DFT results

When Na2Zn2CSe in P4mm, No. 99 (+2.4% uniaxial strain along [001], other dimensions held) is calculated with vdW-DF-cx, the hole mass (harmonic mean over directions) is 0.783 m_e. When the lead tin phosphide PbSnP2 in R3m, No. 160 is calculated with PBE+D3(BJ), the hole mass (harmonic mean over directions) is 0.405 m_e. We ran PBE+D3(BJ) on rhombohedral molybdenum disulfide and found that its hole mass (harmonic mean over directions) is 0.686 m_e. As measured, MoS2 (2H, P63/mmc) has a hole mass of 0.8 m_e (in the basal plane, 20 K, ARPES). When ordered AlP0.75As0.25 in I-42m, No. 121 (-0.5% biaxial strain in the (001) plane) is calculated with DFT-LDA, the hole mass (harmonic mean over directions) is 0.328 m_e, the energy relative to the unstrained cell is 0.417 meV/atom and the mean in-plane stress, positive in tension is -0.654 GPa. We ran GLLB-SC on 1T-hafnium disulfide in P-3m1, No. 164 and found that its hole mass (harmonic mean over directions) is 0.703 m_e. When SrPbZr2O6 in Pmm2 is calculated with GGA-PBE (remark: doubtful), the hole mass (harmonic mean over directions) is 1.849 m_e. When fluorite-type barium chloride (+1.5% uniaxial strain along [001], other dimensions held) is calculated with DFT-LDA, the hole mass (harmonic mean over directions) is 1.059 m_e, the energy relative to the unstrained cell is 1.193 meV/atom and the uniaxial stress, positive in tension is 0.901 GPa. When Ga2AlPAs2 in Cm, No. 8 is calculated with GGA-PBE, the hole mass (harmonic mean over directions) is 0.185 m_e.